First-principles data

When Co1 Ge1 Hf2 in Amm2 is calculated with r2SCAN, the density of states at the Fermi level is 0.51 per eV per atom. We ran RS-DDH on Al2 Ga1 N3 in I-4m2 (pressure: 1.5 GPa) and found that its calculated band gap is 4.90 eV. In the lab, Al2 Ga1 N3 (alloy, P63mc) shows a band gap of 4.87 eV (film, optical transmittance and reflectance). We ran HSE06 on Ti2Pd2GeSi in R3m and found that its calculated smallest direct gap is 1.646 eV. When Al1 Br4 Cl6 H1 N3 P3 in P-1 is calculated with r²SCAN+rVV10, the nearest-neighbour N–H distance is 1.04 Å, the nearest-neighbour P–N distance is 1.55 Å, the nearest-neighbour P–Cl distance is 1.96 Å, the nearest-neighbour Al–Br distance is 2.30 Å and the nearest-neighbour H–Br distance is 2.32 Å. We ran r2SCAN on Ba4 Bi4 Cu1 In1 in Amm2 and found that its net magnetic moment μ is 0.00 Bohr magnetons per atom. We ran r2SCAN on the (221) surface of V6GeSi in Pm-3 and found that its E_surf is 2.48 J m-2. When B2 Co1 Fe1 Y1 in I-4m2 is calculated with r2SCAN, the volume per atom is 12.0 A^3/atom. When F6 K5 Tl1 in C2/m is calculated with r2SCAN, the electron effective mass for density of states calculations is 1.1 m0, the 300 K effective density of conduction-band states N_C is 2.7e+19 cm⁻³, the energy separation to the next conduction band is 0.57 eV, the m_h* is 9.5 m0, the density of states effective mass of holes is 13 m0 and the effective valence band density of states (300 K) is 1.2e+21 cm⁻³. When Ba2 Ca1 Sr1 Te4 in P2/m (at 600 kelvin) is calculated with r²SCAN+rVV10, the cubic anharmonicity of the forces at classical thermal amplitudes as a percentage of the harmonic term is 28, the percent of heat-carrying phonon scattering due to four-phonon processes is 18 and the percentage of κ_lat carried by phonon coherences is 9. When C3 Ga1 Hf4 in P6_3/mmc is calculated with r2SCAN, the average interband dielectric loss factor ε″ over the 800–2500 nm band is 23. When Ni7 Ti6 in R-3m is calculated with r2SCAN, the middle principal plasma frequency normalised by the highest is 1, the integrated solar absorptance A_sol of an optically flat surface is 36 %, the luminous transmittance in daylight (10 nm film) is 20 %, the localized surface plasmon resonance quality factor −ε_1/ε_2 at 633 nm is 0.27, the spectral reflectance at 633 nm is 63 % and the absolute reflectance anisotropy between polarizations at 633 nm is 5 points. We ran r2SCAN on the (100) surface of Ag2 Ge1 S3 in Cmc2_1 (AgS termination above GeS, from the bulk band edges) and found that its surface electron affinity (EA) is 4.81 eV. We ran r2SCAN on Bi2 Hf3 Ti4 in C2/m and found that its maximum spin moment within an atomic sphere is 0.85 Bohr magnetons. When ScTa6C3S6 in C2/m is calculated with r2SCAN, the bulk resistivity times mean free path along the axis where the product is largest is 151 ×10⁻¹⁶ Ω m². We ran r2SCAN on Hg1 Mg2 Se3 in Cc and found that its powder SHG coefficient is 19.8 pm/V, its largest nonlinear optical coefficient d with fundamental and second harmonic polarised in the same direction is 30.1 pm/V and its Miller coefficient is 0.203 pm/V. We ran r2SCAN on copper dissolved at low concentration in B6 V5 in Cmmm and found that its solution energy of Cu is 1.96 eV, its ΔH_sol(Cu) at saturation is 1.96 eV, its Cu solute misfit volume ΔV is 0.1 Å³ and its excess of the dissolution enthalpy at saturation over its element-referenced value is 0.00 eV. We ran r²SCAN+rVV10 on amorphous (HfO2)0.71(La2O3)0.232(Ta2O5)0.058 (remark: a learned potential made the glass) and found that its mass density is 8.10 g/cc. We ran r2SCAN on Li2 Na1 Sb1 in Fm-3m (remark: without LO-TO splitting) and found that its highest-frequency Γ mode without LO–TO splitting is 300 cm^-1. When n-type carriers in Ca1 Ga4 O8 Sr1 in Imm2 is calculated with r²SCAN + spin-orbit coupling, the max. power factor/τ (T = 300 K) is 2.5 ×10¹⁰ W/(m K² s), the max. power factor/τ (T = 600 K) is 6.9 ×10¹⁰ W/(m K² s) and the max. power factor/τ (T = 900 K) is 12 ×10¹⁰ W/(m K² s). We ran r2SCAN on MnAu4 in I4/m and found that its magnetisation μ_0M is 0.60 T and its degree of spin polarisation at the Fermi energy is -5 %. Measurements on MnAu4 (I4/m) find a saturation moment per atom of 0.83 μB (Ni4Mo type, extrapolated to 0 K). We ran r²SCAN+rVV10 on Ag1 Br8 Pu2 Tl1 in P2/m and found that its electron effective mass for density of states calculations is 19 m0, its 300 K effective density of conduction-band states N_C is 2.1e+21 cm⁻³, its energy separation to the next conduction band of the same spin is 0.00 eV, its density of states effective mass of holes is 28 m0, its effective valence band density of states (300 K) is 3.8e+21 cm⁻³ and its separation of the two highest valence bands in the VBM spin channel is 0.00 eV. When kagome metal CsTi3Bi5 (double counting: fixed, kelvin: 600) is calculated with PBEsol+DMFT at 600 K with a fixed double counting, the spectral weight on magnetic ions normalised to the total at the poorer edge of the DMFT energy gap, assigned 0 if there is no gap or a broad band sets it is 0.00 %. When Ba1 Cu1 Mg3 in Pm-3m is calculated with r2SCAN, the plasma energy ħω_p is 3.08 eV, the root-mean-square Fermi velocity is 5.45 ×10⁵ m/s, the ρ·λ is 31.4 ×10⁻¹⁶ Ω m² and the degree of transport spin polarisation is 56 %. When Ti4TaC5 in I4/m is calculated with r2SCAN, the one-dimensional r.m.s. amplitude of vibration of titanium atoms at 0 K is 0.036 Å, the one-dimensional r.m.s. amplitude of vibration of tantalum atoms at 0 K is 0.025 Å and the one-dimensional r.m.s. amplitude of vibration of carbon atoms at 0 K is 0.050 Å. When Nb1 O5 Sb1 in P2_1/c is calculated with r2SCAN, the formation energy from the elements is -2.18 eV per atom. We ran r2SCAN on Ca1 Ir1 Si3 in I4mm and found that its average Bader volume of Ca is 12.9 Å³, its average Bader volume of Ir is 27.4 Å³ and its average Bader volume of Si is 15.4 Å³. We ran r2SCAN on Sc6NiRu in I4/mmm and found that its nickel site moment is 0.63 Bohr magnetons and its ruthenium site moment is 0.21 Bohr magnetons. When Ge4 Zr5 in P4_12_12 is calculated with r2SCAN, the ρ is 7.13 g/cc, the signed distance to the hull of all other phases (positive above) is -36 meV atom⁻¹, the atomization energy per atom is 5.81 eV per atom and the total DOS at the Fermi energy is 0.57 per eV per atom. When At1 O6 Pt1 Rb1 in P312 is calculated with r2SCAN, the formation energy from the elements is -0.68 eV per atom. When the point defect Eu_Ba in B1 barium monosulfide is calculated with r²SCAN+rVV10 with HSE06 band edges (remark: further charges may be stable), the ZPL energy for electron capture by the +1 charge state is 1.85 eV, the Franck–Condon shift for electron capture at charge +1 is 0.45 eV, the mean phonon energy of the q → q − 1 electron-capture transition with q = +1 is 25 meV, the Huang–Rhys factor (lower bound) for electron capture in the +1 charge state is 18.3, the classical electron capture barrier ΔE_b (initial charge +1) is 1.08 eV and the vertical emission energy for radiative electron capture by the +1 state is 1.40 eV. We ran r2SCAN on YMg3Ag2 in P6/mmm and found that its visible transmittance T_vis at a film thickness of 10 nm is 31 %, its width of the hyperbolic region is 0.00 eV and its average interband dielectric loss factor ε″ over the 800–2500 nm band is 39. We ran r²SCAN+rVV10 on lead metastannate (PbSnO3) in C2/m (+1.5% equibiaxial strain in (001)) and found that its volume per atom is 15.5 A^3/atom. In experiments on unstrained PbSnO3 (Fd-3m), the volume is 15.39 Å³/atom (diffraction).